First-principles data

Formula, Symmetry, Theory, est. Ce(III) 5d-to-4f transition energy in emission [eV]
CaAl₂SiO₆, #5, "an estimate of Ce³⁺'s light (r²SCAN+U ΔSCF and a learned potential's force constants, scaled to measurement)", 3.24
CaLuHfO₃N, #62, "an estimate of Ce³⁺'s light (PBEsol ΔSCF and a learned potential's force constants, scaled to measurement)", 2.29